DFT results

- triclinic C12H12Cl3N2Sb [P-1, No. 2]: r2SCAN+rVV10 splitting of the top two valence bands 0.18 eV
- tetragonal Ni9Fe2Ti [P4/mmm, No. 123]: r2SCAN Ti 3d partial density of states at the Fermi level per eV per Ti atom 0.35, Fe 3d partial density of states at the Fermi level per eV per Fe atom 0.21, Ni 3d partial density of states at the Fermi level per eV per Ni atom 0.65
- half-Heusler HfRhSb [F-43m], holes: HSE06 + spin-orbit coupling thermopower S with 1e+18 carriers/cm³ at 600 K 623 uV/K, thermopower S with 1e+19 carriers/cm³ at 600 K 426 uV/K, thermopower S with 1e+20 carriers/cm³ at 600 K 234 uV/K, thermopower S with 1e+21 carriers/cm³ at 600 K 80 uV/K
- orthorhombic Rh3Zr2Hf(001) slab [Immm, No. 71], 14.9 Å film: r2SCAN+SOC (remark: doubtful: it includes the strain energy of another functional's geometry) surface energy γ 1.6 J/m²
- Cs3Tl(SeO4)2 [P-3m1]: r2SCAN average Cs Bader charge 0.90 e, average Tl Bader charge 0.87 e, average Se Bader charge 2.91 e, average O Bader charge -1.17 e
- BaGe2As2 [P42mc], holes: r2SCAN + spin-orbit coupling (remark: The undoped crystal's own electrons and holes change the coefficient by 10 μV/K or more up to 10¹⁸ per cm³ at 600 K and up to 10¹⁹ at 900 K, and the second set's often at heavier doping and lower temperature too. Those values hang on the gap, and on giving electrons and holes the same relaxation time. r2SCAN usually makes a gap too narrow. HSE06 gives these bands a gap of 0.69 eV) thermopower S with 1e+18 carriers/cm³ at 900 K 17 uV/K, thermopower S with 1e+19 carriers/cm³ at 900 K 211 uV/K, thermopower S with 1e+20 carriers/cm³ at 900 K 129 uV/K
- cubic AsTe [Fm-3m, No. 225]: r2SCAN+rVV10 450 nm reflectance 93 %, 550 nm reflectance 94 %, 633 nm reflectance 95 %, 650 nm reflectance 95 %
- orthorhombic GaLi2 [Cmcm, No. 63]: r2SCAN+rVV10 formation enthalpy -0.3 eV/atom; vs experiment: formation enthalpy -73.8 kJ/mol (by direct reaction calorimetry)
- tetragonal V2Mn2BaO8 [I41/acd, No. 142]: HSE06 optical dielectric constant 4.19, refractive index (RI) 2.05, double refraction 0.034, reflectance R (hν < Eg) 0.118, electronic contribution to the polarizability 21.2 Å³ per formula unit
- RbNa2CrO4 [I-42m]: HSE06 calculated direct band gap 2.58 eV
- tetragonal Ga5Ti2 [P4/mbm, No. 127]: r2SCAN modulus of rigidity 72 GPa, Young's modulus of elasticity 176 GPa
- orthorhombic K2BrClF8 [Immm, No. 71]: r2SCAN shifted to the HSE06 gap absorption threshold for vertical transitions at α = 1 μm⁻¹ 5.34 eV, calculated absorption edge offset above Eg 0.40 eV, absorption threshold for vertical transitions at α = 10 μm⁻¹ 6.45 eV, linear absorption coefficient (direct transitions, 589 nm) 0.00 per μm, ideal solar cell efficiency η (thickness L = 0.5 μm, direct absorption) 0.0 %
- rhombohedral Rb8H3Cl4F [R-3m, No. 166]: r2SCAN+rVV10 EFG Vzz (H) -0.022 ×10²¹ V/m², EFG asymmetry parameter η at the H site 0.27, H quadrupolar coupling constant CQ (absolute value) 0.0015 MHz, highest H NQR frequency 0.0013 MHz, EFG Vzz (F) -0.24 ×10²¹ V/m², EFG asymmetry parameter η at the F site 0.00
- tetragonal WZn3N4 [I-42m, No. 121]: r2SCAN Pugh's ductility index (B/G) 2.39, longitudinal sound velocity 5.83 km/s, shear wave velocity 3.02 km/s, mean sound speed 3.38 km/s, θ_Debye 438 K, κ_min 1.3 W m-1 K-1
- trigonal TiGaSc2MgN5 [P3m1, No. 156]: r2SCAN D_calc 4.46 g/cm^3, formation energy ΔEcp relative to the most competing phases 88 meV atom⁻¹, cohesive energy of the solid 5.66 eV/atom
- MnCo2Al3 [P4/mmm]: AM05 atomic volume 12 Å³ per atom